Compound	Symmetry	Case	Theory	Remark	Calculated band gap E<sub>g</sub> [eV]	experiment
rhombohedral PtSnSe	R3	-	hybrid DFT (HSE06)	-	0.89	-
Pd4Ag5	C2/m	+1.5% biaxial strain in the (001) plane, other dimensions held	DFT-LDA	-	0.00	-
tetragonal La<sub>2</sub>Ni<sub>4</sub>P<sub>3</sub>(100)	I-4m2	d<sub>slab</sub> = 7.9 Å	DFT-LDA	-	0.00	-
rhombohedral Sc<sub>4</sub>Si<sub>3</sub>GeO<sub>14</sub>	R-3m	-	MS-B86bl	-	4.14	-
orthorhombic CsLiP<sub>2</sub>O<sub>6</sub>	Fdd2	-	hybrid DFT (HSE06)	-	7.29	-
monoclinic AgMnS<sub>2</sub>	Cm	-	hybrid DFT (HSE06)	-	0.00	-
Zn5HgSSe5	R3	on the lattice of Cd5HgSSe5	MS1	-	0.65	-
monoclinic Rb<sub>2</sub>Y<sub>2</sub>TiSe<sub>6</sub>	C2/m	-	hybrid DFT (HSE06)	-	1.70	-
cubic ErPdSb	F-43m	-	DFT (PBEsol)	4f levels left out	0.22	band gap 0.28 eV (polycrystal, Arrhenius slope of high-temperature resistivity)
monoclinic K<sub>2</sub>BaZn<sub>2</sub>O<sub>4</sub>	C2/m	-	hybrid DFT (HSE06)	-	3.36	-
monoclinic Pb<sub>2</sub>Te<sub>3</sub>	C2/c	-	hybrid DFT (HSE06)	-	0.81	-
tetragonal Pb<sub>2</sub>B<sub>2</sub>SiO<sub>7</sub>	P-42<sub>1</sub>m	constrained to the Ca<sub>2</sub>B<sub>2</sub>SiO<sub>7</sub> lattice	hybrid DFT (HSE06)	-	4.48	-